With PBE, we obtain for antiperovskite Fe3NRh in #221 a net magnetic moment μ of 1.8 Bohr magnetons per atom. As measured, it has a saturation moment per atom of 1.66 μB (powder, saturation magnetisation). Calculations on AsCrTi in #189 with r²SCAN+rVV10 yield a net magnetic moment μ of 0.7 Bohr magnetons per atom. With r²SCAN+rVV10, we obtain for AgBH4O4 in #5 a net magnetic moment μ of 0.0 Bohr magnetons per atom. Calculations on LaMgPt in #189 with r²SCAN yield a net magnetic moment μ of 0.0 Bohr magnetons per atom. With r²SCAN+rVV10, we obtain for Cr3Li3Mn2Se8 in #164 a net magnetic moment μ of 0.6 Bohr magnetons per atom. Calculations on FeNi2Zr6 in #140 with PBE yield a net magnetic moment μ of 0.0 Bohr magnetons per atom. With r²SCAN, we obtain for Cl4CuNa2 in #12 a net magnetic moment μ of 0.0 Bohr magnetons per atom. With r²SCAN, we obtain for Br4CsKTe in #47 a net magnetic moment μ of 0.0 Bohr magnetons per atom. With HSEsol, we obtain for SrGe2Cl4 in P-3m1 a net magnetic moment μ of 0.0 Bohr magnetons per atom. With PBE, we obtain for Th2S3-type O3Ti2 in #62 a net magnetic moment μ of 0.0 Bohr magnetons per atom. With r²SCAN, we obtain for RbCaRhH6 in R3m a net magnetic moment μ of 0.0 Bohr magnetons per atom. With r²SCANh, we obtain for ScP in F-43m a net magnetic moment μ of 0.0 Bohr magnetons per atom.